Experimental results

Nb2Al (σ phase, P42/mnm, Z = 10) | experimental | unit cell volume 513 Å³
GaMo3 (Pm-3n, 8 atoms per cell, 65 K, diffraction) | experimental | unit cell volume 120 Å³
NiPo (NiAs type, P63/mmc, Z = 2, 298 K) | experimental | unit cell volume 77 Å³
BaPaO3 (cubic perovskite, Pm-3m, 5 atoms per cell) | experimental | unit cell volume 88 Å³
Y5Si3 (Mn5Si3 type, P63/mcm, Z = 2) | experimental | unit cell volume 391 Å³
V2Zn3O8 (Cmce, 52 atoms per cell, powder X-ray diffraction) | experimental | unit cell volume 585 Å³
CeCoIn5 (P4/mmm, Z = 1, time-of-flight neutron powder diffraction) | experimental | unit cell volume 161 Å³
CeSF (PbClF type, P4/nmm, Z = 2) | experimental | unit cell volume 112 Å³
CuH6C4N3 (Iba2, Z = 12, 293 K, diffraction) | experimental | unit cell volume 1610 Å³
Ga4Bi2O9 (Pbam, 30 atoms per cell, 293 K, diffraction) | experimental | unit cell volume 345 Å³
H3C3NO (Pna21, 64 atoms per cell, 100 K, diffraction) | experimental | unit cell volume 590 Å³
MnBi (α (low-temperature phase), P63/mmc, 4 atoms per cell, 298 K) | experimental | unit cell volume 97 Å³
MnSiO3 (P-1, 70 atoms per cell, diffraction) | experimental | unit cell volume 812 Å³
H6C2NClO (P21/m, Z = 2, 298 K, diffraction) | experimental | unit cell volume 229 Å³
SmTl (Pm-3m, 2 atoms per cell, diffraction) | experimental | unit cell volume 56 Å³
MnH8Cl2O4 (P21/c, 60 atoms per cell, 293 K, diffraction) | experimental | unit cell volume 649 Å³
Pt7Cu (kitagohaite, Ca7Ge type, Fm-3m, 32 atoms per cell, powder XRD) | experimental | unit cell volume 473 Å³
K2MgF4 (tetragonal, I4/mmm, Z = 2) | experimental | unit cell volume 208 Å³
Fe2(SO4)3 (rhombohedral, R-3, hexagonal axes, Z = 6, single crystal, X-ray diffraction) | experimental | unit cell volume 1300 Å³
BaSnO3 (perovskite, Pm-3m, 5 atoms per cell) | experimental | unit cell volume 70 Å³
BaPtLa2O5 (P4/mbm, 18 atoms per cell) | experimental | unit cell volume 283 Å³
GdAl3Pb2O8 (Pn-3m, Z = 4, diffraction) | experimental | unit cell volume 842 Å³
HgTe (F-43m, 8 atoms per cell, diffraction) | experimental | unit cell volume 271 Å³
CeRhAl4Si2 (tetragonal, EuIrAl4Si2-type, P4/mmm, Z = 1, powder XRD) | experimental | unit cell volume 144 Å³